DFT results

r2SCAN+U run on kotoite-type Co3(BO3)2, (010) surface plane, O termination above a half layer of B, 2 O and 3 Co, from the bulk band edges finished: surface ionization energy = 8.0 eV
DFT (r2SCAN) run on In3PAs2 (No. 44), (100) surface plane, d_slab = 8.5 Å finished: surface ionization energy = 5.2 eV
DFT (r2SCAN) run on barium manganese ruthenium oxide Ba2MnRuO6 (No. 166), (01-12) surface plane finished: surface ionization energy = 3.0 eV
r2SCAN+rVV10 run on cadmium beryllium telluride CdBe4Te5 (No. 119), (001) surface plane, a half layer of Cd termination above Te, from the bulk band edges finished: surface ionization energy = 4.2 eV
hybrid DFT (HSE06) run on Mn(SeO3)2 (No. 14), (010) surface plane, O termination above O, Se, O and Mn, from the bulk band edges finished: surface ionization energy = 10.2 eV
hybrid DFT (HSE06) run on barium gold sulfide BaAu2S2 (No. 141), (101) surface plane, a half layer of Au termination above BaS, from the bulk band edges finished: surface ionization energy = 4.9 eV
hybrid DFT (HSE06) run on trigonal Li2ZrF6, (10-10) surface plane, LiF2 termination above ZrF2, from the bulk band edges finished: surface ionization energy = 10.5 eV
r2SCAN+rVV10 run on vacancy-ordered double perovskite Cs2TeCl6, (110) surface plane, a half layer of Cl termination above Cs2TeCl2, from the bulk band edges finished: surface ionization energy = 6.7 eV
DFT (r2SCAN) run on ordered CsSn0.5Ge0.5 (No. 112), (001) surface plane finished: surface ionization energy = 2.4 eV
r2SCAN+rVV10 run on α-SnSe (No. 62), (101) surface plane, a half layer of Sn termination above Sn, from the bulk band edges finished: surface ionization energy = 4.8 eV; vs observed: SnSe (orthorhombic (GeS-type, Pnma)): surface ionisation energy 4.92 eV ((100) face, XPS secondary cut-off)
r2SCAN+rVV10 run on vendidaite (Al2(SO4)(OH)3Cl·6H2O), (11-1) surface plane, O (out of OH2) termination above H, 2 H (out of OH2) and H, from the bulk band edges finished: surface ionization energy = 8.0 eV
DFT (r2SCAN) run on krieselite (Al2GeO4F2), (100) surface plane, a half layer of O2F4 termination above 2 Al, from the bulk band edges finished: surface ionization energy = 10.4 eV
hybrid DFT (HSE06) run on NZP-type BaTi4(PO4)6, (0001) surface plane, Ti termination above 3 O, from the bulk band edges finished: surface ionization energy = 5.8 eV
hybrid DFT (HSE06) run on strontium indium fluoride SrInF5 (No. 15), (110) surface plane, F termination above F and F, from the bulk band edges finished: surface ionization energy = 12.6 eV
hybrid DFT (HSE06) run on strontium manganese zirconium oxide Sr2MnZrO6 (No. 225), (311) surface plane, SrO2 (out of SrO3) termination above Zr, from the bulk band edges finished: surface ionization energy = 6.4 eV
r2SCAN+rVV10 run on bismuth copper oxide BiCuO2 (No. 11), (010) surface plane, BiCuO2 termination above BiCuO2, from the bulk band edges finished: surface ionization energy = 4.7 eV
TM run on CuMoO4-III (No. 2), (100) surface plane, d_slab = 13.9 Å (remark: not the ground state) finished: surface ionization energy = 5.0 eV
r2SCAN+U run on ZnMnSi2O6 (No. 15), (100) surface plane, O termination above O, Si, a half layer of O and ZnMn, from the bulk band edges finished: surface ionization energy = 7.2 eV
hybrid DFT (HSE06) run on strontium hafnium sulfide Sr2HfS4 (No. 55), (021) surface plane, a half layer of S termination above a half layer of S and Sr, from the bulk band edges finished: surface ionization energy = 5.7 eV
hybrid DFT (HSE06) run on Cu2CdSnTe3S (No. 8), (11-1) surface plane, a half layer of Cd termination above S, from the bulk band edges finished: surface ionization energy = 5.6 eV
r2SCAN+rVV10 run on Cd2GeSiAs4 (I-4), (110) surface, ending in As over CdGe, from the bulk band edges finished: surface ionization energy = 5.1 eV
DFT (r2SCAN) run on PbTiO3 (Cmcm), (111) surface finished: surface ionization energy = 6.1 eV; vs observed: PbTiO3 (P4mm): surface ionisation energy 6.9 eV (valence band maximum relative to vacuum)
HSEsol run on AuInTe2 (I-42m), (001) surface, 6.9 Å film finished: surface ionization energy = 6.2 eV
DFT-PBEsol run on barium silver hafnium selenide BaAg2HfSe4 (No. 23), (001) surface plane, d_slab = 8.5 Å finished: surface ionization energy = 5.5 eV
hybrid DFT (HSE06) run on PbF2 (Fm-3m), (331) surface, ending in F over Pb, from the bulk band edges finished: surface ionization energy = 7.2 eV
r2SCAN+rVV10 run on BaGeBi2 (I-42d), (110) surface finished: surface ionization energy = 3.7 eV
DFT-PBEsol run on Hg6TeS3Se2, sheet, +2.4% biaxial strain in its plane (remark: doubtful) finished: ionization energy = 5.4 eV
DFT (r2SCAN) run on SrHf4(AsO4)6 (No. 148), (0001) surface plane, Hf termination above 3 O, from the bulk band edges finished: surface ionization energy = 8.0 eV
DFT (r2SCAN) run on alpha-SrCN2 (Pnma), (100) surface, ending in N over Sr, from the bulk band edges finished: surface ionization energy = 4.8 eV
DFT (r2SCAN) run on ordered Hf0.25Zr0.25Ti0.5Se2, two-dimensional crystal, -0.5% in-plane uniaxial strain perpendicular to the shortest lattice vector finished: ionization energy = 5.6 eV
HSE12 run on Hf2STe3 (C2/m), sheet, 2 layers finished: surface ionization energy = 5.0 eV
r2SCAN+D4 run on IO3 (No. 2), (100) surface plane finished: surface ionization energy = 8.3 eV